{"formula": "Sr3Ge2B6O16 (P-1, 27 atoms per cell, 293 K, diffraction)", "source": "measured", "unit cell volume [Å³]": 293.6}
{"formula": "Cr2CdSe4 (Fd-3m, 56 atoms per cell, diffraction)", "source": "measured", "unit cell volume [Å³]": 1239}
{"formula": "HgBi2S4 (C2/m, Z = 4, diffraction)", "source": "measured", "unit cell volume [Å³]": 708.9}
{"formula": "YFe6Ge6 (Cmcm, 52 atoms per cell, 295 K, powder XRD)", "source": "measured", "unit cell volume [Å³]": 734.3}
{"formula": "ZrAsPd (Pmmn, 30 atoms per cell, diffraction)", "source": "measured", "unit cell volume [Å³]": 501.6}
{"formula": "DyAgGe (P-62m, Z = 3, diffraction)", "source": "measured", "unit cell volume [Å³]": 184.3}
{"formula": "Rb2MnH12S2O14 (P21/c, 62 atoms per cell, 293 K, diffraction)", "source": "measured", "unit cell volume [Å³]": 703.3}
{"formula": "NaAuI4O12 (P1, 18 atoms per cell, 293 K, diffraction)", "source": "measured", "unit cell volume [Å³]": 279.3}
{"formula": "K2SiO3 (P21/c, 72 atoms per cell, diffraction)", "source": "measured", "unit cell volume [Å³]": 1209}
{"formula": "Yb2Au (Pnma, 12 atoms per cell, diffraction)", "source": "measured", "unit cell volume [Å³]": 335.7}
{"formula": "VSb2O5 (C2/c, 32 atoms per cell, diffraction)", "source": "measured", "unit cell volume [Å³]": 472.2}
{"formula": "AlP (zincblende, F-43m, Z = 4)", "source": "measured", "unit cell volume [Å³]": 163.1}